With HSE06, we obtain for double perovskite CaSr2TeO6 a computed E_gap of 5.39 eV. In the lab, it shows a band gap of 3.75 eV (monoclinic double perovskite, ceramic, UV-vis diffuse reflectance). Calculations on orthorhombic ZnIrMg (Amm2, No. 38) with HSE06 yield a computed E_gap of 0.00 eV.